Simulation summary

CdZrO3 (Pnma)
functional: DFT-HSE06
theoretical smallest direct gap: 4.15 eV

CuNa2Te2 (Cmce)
functional: DFT-HSE06
theoretical smallest direct gap: 1.46 eV

InPS4 (I-4)
functional: DFT-HSE06
theoretical smallest direct gap: 3.62 eV
expt.: band gap = 3.44 eV

K3ReO2(CN)4 (P-1)
functional: r2SCAN+rVV10
theoretical smallest direct gap: 2.82 eV

AuRbS2 (Pmmm)
functional: DFT-HSE06
theoretical smallest direct gap: 1.99 eV

ZnInSbTe (Pmn21)
functional: DFT-HSE06
theoretical smallest direct gap: 1.08 eV

BaS3Te (R3m)
functional: DFT-r2SCAN
theoretical smallest direct gap: 1.75 eV

F4GaK (P-6)
functional: DFT-r2SCAN
theoretical smallest direct gap: 6.44 eV

thoreaulite (O6SnTa2)
functional: DFT-HSE06
theoretical smallest direct gap: 3.08 eV

NaPd2GaO6 (Cmcm)
functional: DFT-r2SCAN
theoretical smallest direct gap: 2.05 eV

ordered HgI0.5Br1.5 (R-3)
functional: DFT-HSE06
theoretical smallest direct gap: 3.00 eV

BaMnO2 (Cmcm)
functional: r2SCAN+rVV10
theoretical smallest direct gap: 0.44 eV

Cl3GaS3Se3 (P-1)
functional: r2SCAN+D4
theoretical smallest direct gap: 2.11 eV

BaSrHfGeO6 (Pmmm)
functional: DFT-HSE06
theoretical smallest direct gap: 5.22 eV

Ba3N2 (R-3c)
functional: r2SCAN+rVV10
theoretical smallest direct gap: 0.39 eV

F3GeK (R3c)
functional: DFT-PBEsol
theoretical smallest direct gap: 4.76 eV